At the r2SCAN level, orthorhombic BaAl4S7 (space group Pmn2_1) shows an elastic stiffness constant C44 of 20.4 GPa, an elastic stiffness constant C55 of 18.8 GPa and an elastic stiffness constant C66 of 15.7 GPa.
According to r2SCAN+rVV10, the (213) surface of CaO2 (space group I4/mcm) has a specific surface energy of 1.10 J m⁻².
At the r2SCAN+rVV10 level, triclinic RhClF8 (space group P-1) shows a net magnetization of 0.00 μB/atom.
According to PBEsol, chalcopyrite CdSiAs2 (-1% uniaxial strain along [001]) has a volume of 23.6 Å^3/atom.
At the r2SCAN+rVV10 level, C9H3N3 (space group C2/c) shows a ⟨q_Bader⟩(C) of 0.31 e, a ⟨q_Bader⟩(H) of 0.29 e and a ⟨q_Bader⟩(N) of -1.22 e.
At the r2SCAN+U level, LiNiPO4 (space group Cmcm) shows a magnitude of the Ni quadrupole coupling constant of 15.7 MHz, a highest Ni NQR frequency of 7.87 MHz, an electric field gradient Vzz at P of -1.41 ×10²¹ V/m² and an asymmetry parameter of the electric field gradient at P of 0.92.
According to r2SCAN+SOC, monoclinic Fe2Pd5Au2 (space group C2/m) has a m_orb(Au) for M ∥ b of 0.026 μ_B.
According to r2SCAN+rVV10, monoclinic CsRb2K3Cl6 (space group C2/m) has an effective mass of holes at 16° to the c-axis of 4.0 m_e, an effective mass of holes in the b direction of 4.9 m_e and a hole effective mass at 16° from the a* axis of 5.5 m_e.
At the r2SCAN level, In5Ga6 (space group C2/m) shows a L* (CIELAB colour) of 94, a colour parameter a* of 0.00, a CIELAB yellow-blue coordinate b* of -1 and a chroma in the CIE L*a*b* colour space of 1.
According to r2SCAN, orthorhombic Al2SnO5 (space group Cmcm) has an energy above the convex hull of 98 meV atom⁻¹, an atomization energy per atom of 5.75 eV/atom, a ρ of 4.79 g cm⁻³ and a DFT+SOC formation energy of -2.668 eV/atom.
According to r2SCAN+rVV10 with HSE06 band edges, an arsenic vacancy (VAs) in orthorhombic Ba2MgAs2 (space group Cmc2_1) (site 4a at 0 0.44 0.8) has a number of unpaired electrons (q = +2) of 1 and a number of unpaired electrons (q = +1) of 0.00.
According to r2SCAN, orthorhombic Zn3Ga2Al3 (space group Immm) has a spectral extent of optical hyperbolicity of 0.00 eV and an average interband dielectric loss factor ε″ over the 800–2500 nm band of 51.
According to rev-vdW-DF2, zinc-blende CuCl (space group F-43m) has a volume of 19.5 Å^3/atom. As measured, it has a volume of 19.90 Å³/atom (diffraction).
According to r2SCAN, monoclinic TaNbAs4 (space group Cm) has a lattice parameter a of 9.369 Å, a cell length b of 3.418 Å, a cell length c of 7.819 Å, a ρ of 8.753 g cm⁻³, a ⟨dNN⟩ of 2.605 Å and a ∠(a, c) of the conventional cell of 119.6 degrees.
According to r2SCAN, BaTi6O13 (space group P-1) has a 5p-projected electron count per Ba site in the occupied bands of 5.9, a band center ε_5p − E_VBM of occupied Ba states of -10.10 eV, a 3d-projected electron count per Ti site in the occupied bands of 1.9, a band center ε_3d − E_VBM of occupied Ti states of -3.04 eV, a 2p-projected electron count per O site in the occupied bands of 4.9 and a band center ε_2p − E_VBM of occupied O states of -2.18 eV.
At the r2SCAN level, orthorhombic CuNbS3 (space group Pnma) shows a ⟨q_Bader⟩(Cu) of 0.53 e, a ⟨q_Bader⟩(Nb) of 1.95 e and a ⟨q_Bader⟩(S) of -0.82 e.
At the r2SCAN level, orthorhombic La2RhSn6 (space group Amm2) shows an intensity reflection coefficient at 450 nm of 48 %, an intensity reflection coefficient at 550 nm of 51 %, an intensity reflection coefficient at 633 nm of 54 % and an intensity reflection coefficient at 650 nm of 53 %.
According to r2SCAN, hexagonal Pd2Si3 (space group P6_3/mmc) has a ρλ product along the least favorable axis of 14.6 ×10⁻¹⁶ Ω m².
According to HSE06, CeZrV2O6 (space group R3) has a theoretical minimum direct band gap of 2.03 eV.
According to r2SCAN+rVV10 and r2SCAN, triclinic InPSe3S (space group P1) has a frequency of the most intense Raman mode of 170 cm-1, a strongest Raman peak area as % of total spectral area of 27, an absolute Raman scattering efficiency of the strongest line of 3600 ×10⁻⁹ per cm per sr, a sum of the scattering efficiencies of all Raman lines of 13000 ×10⁻⁹ per cm per sr and an average ion-clamped dielectric constant of 6.32.
At the r2SCAN+rVV10 level, monoclinic SbNSe (space group P2_1/c) shows a bulk modulus B of 8 GPa.
At the r2SCAN shifted to the HSE06 gap level, monoclinic Li2TiSe3 (space group C2/m) shows a theoretical blueshift of the absorption onset from the bandgap of 0.29 eV, a direct-transition absorption onset at α = 10 × 10⁴ cm⁻¹ of 1.57 eV, a direct absorption coefficient at 589 nm of 28 per μm and an ideal PCE at 0.5 μm absorber thickness (direct transitions only) of 24.7 %.
At the HSE06+SOC level, wurtz-stannite AgCd2GaSe4 (space group Pmn21) shows a Seebeck coefficient S of the undoped material at 900 K of -654 μV/K.
According to r2SCAN, tetragonal Pd9InSn2 (space group P4/mmm) has a free-carrier plasma energy without interband screening of 3.73 eV, a lowest bare plasma energy over all polarisations of 3.51 eV, a −ε′/ε″ (633 nm) of 0.34, a solar absorptance of an opaque sample of 37 %, a visible light transmission (VLT) through a 10 nm film of 17 % and a spectral extent of optical hyperbolicity of 0.00 eV.
At the r2SCAN level, CuAu-ordered GaAlN2 shows a NLO coefficient d_powder of 1.85 pm/V, a maximum second-order NLO coefficient d for co-polarized fundamental and SH waves of 2.53 pm/V and a Miller's ratio of 0.034 pm/V.
At the HSE06 level, p-type carriers in tetragonal TmMgSn (space group I4/mmm) shows a peak relaxation-time-normalized power factor at 300 K of 0.052 ×10¹⁰ W/(m K² s), a peak relaxation-time-normalized power factor at 600 K of 0.015 ×10¹⁰ W/(m K² s) and a peak relaxation-time-normalized power factor at 900 K of 0.039 ×10¹⁰ W/(m K² s).
According to r2SCAN, orthorhombic La2Co2SnC (space group Immm) has an absolute value of the spin moment μS at the Co site (SOC included) of 0.84 μ_B.
At the MS2 level, YRu2Ga2B (space group P4/mmm) shows an E_form of -0.61 eV/atom.
According to HSE06, rhombohedral Ba2AgAs (space group R-3m) has a theoretical E_gap of 1.09 eV.
At the r2SCAN level, hexagonal Ti2V3Ru (space group P6_3/mmc) shows a Ti 3d partial density of states at the Fermi level per eV per Ti atom of 0.40, a V 3d partial density of states at the Fermi level per eV per V atom of 0.60 and a Ru 4d partial density of states at the Fermi level per eV per Ru atom of 0.12.
According to r2SCAN, trigonal Na2SO3 (space group P-3) has a shear modulus of 23.1 GPa, an E of 59.6 GPa, a Poisson's ratio (μ) of 0.29, a ρ of 2.69 g cm⁻³, a bulk modulus (K) of 45.1 GPa and a universal elastic anisotropy index of 0.81. In experiments on it, the density is 2.63 g/cm³ (printed as specific gravity).
At the r2SCAN level, rhombohedral YScSeS (space group R3m) shows a L* (CIELAB colour) of 76, a colour parameter a* of 6, a CIELAB yellow-blue coordinate b* of 27 and a chroma in the CIE L*a*b* colour space of 27.